DFT results

* orthorhombic Co₂Si: r2SCANh spin moment of Co 1.47 μB
* Rb₅AuO₂Se in P4/mmm: r2SCAN+rVV10 calculated least direct gap 1.39 eV, calculated band gap with spin-orbit coupling 1.18 eV
* NaOsCl₆ in R3̄: r2SCAN+rVV10 distance to the next valence band of its spin 0.05 eV
* Cd₂GeAs₄ in Pnma, electrons as charge carriers: r2SCAN + spin-orbit coupling (remark: The undoped crystal's own electrons and holes change the coefficient by 10 μV/K or more up to 10¹⁸ per cm³ at 600 K and up to 10¹⁹ at 900 K, and the second set's often at heavier doping and lower temperature too. Those values hang on the gap, and on giving electrons and holes the same relaxation time. r2SCAN usually makes a gap too narrow. HSE06 gives these bands a gap of 0.66 eV) highest power factor over relaxation time (300 K) 10 ×10¹⁰ W/(m K² s), highest power factor over relaxation time (600 K) 25 ×10¹⁰ W/(m K² s), highest power factor over relaxation time (900 K) 37 ×10¹⁰ W/(m K² s)
* C4H11NO3S in P21/c: r2SCAN+rVV10 shifted to the HSE06 gap onset of direct absorption at 1 per μm 7.89 eV, calculated onset above band gap 0.38 eV, onset of direct absorption at 10 per μm 8.66 eV, direct absorption at 589 nm 0.00 per μm, efficiency of an ideal solar cell 0.5 μm thick by direct absorption 0.0 %
* V₂ZrTiN₄ in Cmmm: PET-MAD-S 1.6 (machine-learned potential) (remark: not the ground state) bulk modulus 279 GPa
* FePt4Ni4 in I4/mmm, (110) surface, 11.1 Å film: LDA (remark: doubtful: it includes the strain energy of another functional's geometry) surface energy 2.38 J/m²
* BaIr₂In₂ in I4/mmm: r²SCAN plasma frequency 4.16 eV, rms Fermi velocity 5.87 ×10⁵ m/s, resistivity times mean free path 17.5 ×10⁻¹⁶ Ω m², lowest plasma frequency 3.66 eV, highest plasma frequency 5.01 eV, resistivity times mean free path along best axis 12.5 ×10⁻¹⁶ Ω m²
* TiSn₃O₈ in Immm: r²SCAN Frohlich mass (hole) 1.6 m_e, Frohlich mass (electron) 1.4 m_e
* YRhGa₄Al in P4/mmm: r²SCAN (remark: metallic, and in good metals electrons carry most of the heat) bulk over shear modulus 1.71, longitudinal sound speed 5.15 km/s, transverse sound speed 2.95 km/s, mean sound speed 3.28 km/s, Debye temperature 373 K, minimum lattice thermal conductivity 0.90 W/(m K)
* Ba₃Sn₂As₄ in C2/c: r2SCAN+rVV10 nearest neighbours (Sn–As) 2.57 Å, nearest neighbours (Ba–As) 3.26 Å
* TiAu₃Zn in C2/m: r²SCAN states at the Fermi level 0.40 per eV per atom
* TiPt₉Al₂ in P4/mmm: r²SCAN elastic constant (C11) 357 GPa, elastic constant (C12) 198 GPa, elastic constant (C13) 198 GPa, elastic constant (C33) 355 GPa, elastic constant (C44) 118 GPa, elastic constant (C66) 121 GPa
* Mg₅Pd₂ in P6₃/mmc, dilute Mn impurity: r²SCAN (remark: it replaces Mg) heat of solution at saturation 0.20 eV, change of volume -3.2 Å³ per solute atom, solute moment 4.1 μB
* CsDyCdSe₃ in Cmcm, 600 K: r2SCAN+rVV10 lattice thermal conductivity 0.67 W/(m K), isotopically pure lattice thermal conductivity 0.67 W/(m K), lattice thermal conductivity in 100 nm grains 0.59 W/(m K), lattice thermal diffusivity 0.50 mm²/s, isochoric heat capacity 1.33 MJ/(m³ K), heat capacity weighted anharmonic linewidth percent of frequency 4.5
* Ti2AlC MAX phase in P63/mmc: r²SCAN thermal expansion at 300 K (a) 7.0 ppm/K, thermal expansion at 300 K (b) 7.0 ppm/K, thermal expansion at 300 K (c) 6.4 ppm/K [measured: linear thermal expansion coefficient 9.62 10⁻⁶/K (ceramic), linear thermal expansion coefficient 10 10⁻⁶/K (211 MAX phase, along c, high-temperature diffraction)]
* wurtzite BeO, (112̄0) in-plane biaxial strain of -0.75%: HSE06+BSE binding energy of the lowest direct exciton 0.668 eV, energy of the lowest bright exciton 8.969 eV, refractive index at 589 nm with excitons 1.791 [measured: unstrained BeO (bromellite (wurtzite type), P63mc): refractive index 1.719 (at 589 nm); unstrained BeO (wurtzite, P63mc): exciton binding energy 175 meV]
* La₂SnS₅ in Pbam, Mg-on-La substitution (Mg_{La}): r2SCAN with HSE06 band edges transition level above valence band (0/-1) 0.01 eV, transition level below conduction band (0/-1) 0.58 eV
* a-Se₀.₅₃Sb₀.₂₈As₀.₁₄Ge₀.₀₅: r2SCAN+rVV10 (remark: a learned potential made the glass) density 5.020 g/cm³, Young's modulus 18.544 GPa, mean coordination 2.560, mean bond length 2.571 Å, formation energy -0.129 eV/atom
* spinel CdCr2S4 in Fd-3m: harmonic phonons (r2SCAN, with PBEsol+U's Born charges) lowest optical phonon at Γ (negative if imaginary) by r2SCAN 96 cm⁻¹, highest phonon at Γ without the LO shift by r2SCAN 387 cm⁻¹, lowest phonon among the waves that double the cell (negative if imaginary) by r2SCAN 59 cm⁻¹, most imaginary phonon (negative, or 0 if there is none) by r2SCAN 0 cm⁻¹, top of the phonon spectrum by r2SCAN 389 cm⁻¹, mean phonon frequency by r2SCAN 238 cm⁻¹ [measured: highest zone-centre phonon 396 cm⁻¹ (cubic spinel, single crystal, Raman scattering)]
* Hf₁₂In₃Bi in P4/mmm: r²SCAN electrons per atom (filled shells, Hf 5d) 3.1, band centre from the Fermi level (filled shells, Hf 5d) -1.64 eV, electrons per atom (filled shells, In 5s) 1.0, band centre from the Fermi level (filled shells, In 5s) -6.56 eV, electrons per atom (filled shells, In 5p) 2.5, band centre from the Fermi level (filled shells, In 5p) -2.74 eV
* Pr₂Pt₃Si₅ in Ibam: r²SCAN unscreened plasma energy of free electrons 3.12 eV, least unscreened plasma energy over polarisations 2.35 eV, lowest plasmon 17.15 eV, sunlight absorbed by an opaque piece 47 %, daylight through a 10 nm film 27 %, width of hyperbolic range 0.00 eV
* Mg2SnSiP4 in I-4: r²SCAN hole mass (in the ab plane) 0.82 m_e, hole mass (along c) 0.67 m_e
* a-Ge₀.₃₆Te₀.₃As₀.₂₇P₀.₀₇: r2SCAN+rVV10 (remark: a learned potential made the glass; this method failed its lab check; its conductivities tend to be low) Allen-Feldman thermal conductivity (100 K) 0.148 W/(m K), Allen-Feldman thermal conductivity (150 K) 0.157 W/(m K), Allen-Feldman thermal conductivity (200 K) 0.160 W/(m K), Allen-Feldman thermal conductivity (250 K) 0.162 W/(m K), Allen-Feldman thermal conductivity (400 K) 0.164 W/(m K), Allen-Feldman thermal conductivity (500 K) 0.165 W/(m K)
* Ba₄Li₃AgHf₂S₁₀ in P1: PET-OMat-S+D3(BJ) (machine-learned potential) elastic Debye temperature 255.7 K
* PdAgSb₄ in P2₁/c: r²SCAN reflectance (450 nm) 66 %, reflectance (550 nm) 63 %, reflectance (633 nm) 63 %, reflectance (650 nm) 63 %
* MnNi3Ge2 in P63/mmc: r²SCAN net moment 0.00 μB per atom
* LaFeCN in P4/nmm: WC calculated band gap 0.00 eV
* TiMo in Pmmm, 1:1 superlattice: r²SCAN mean distance from Mo to its 11 nearest neighbours 2.855 Å
* ZnInGaSe4 in I-4: r2SCAN and r2SCAN+rVV10 (remark: signs depend on the cell's orientation) electrons' part of the Pockels coefficient (r63) -3.17 pm/V, electrons' part of the Pockels coefficient (r41) -3.21 pm/V, electrons' part of the Pockels coefficient (r51) 0.44 pm/V, electrons' part of the Pockels coefficient (r13) 0.44 pm/V
* 1L-SnO/1L-W₀.₅Mo₀.₅Se₂: r2SCAN+rVV10 binding energy 13.3 meV/Å², spacing 3.82 Å, interface dipole -0.0784 eV
* CrNi₂Pt in I4̄m2: r²SCAN mean interband ε2 from 800 to 2500 nm 61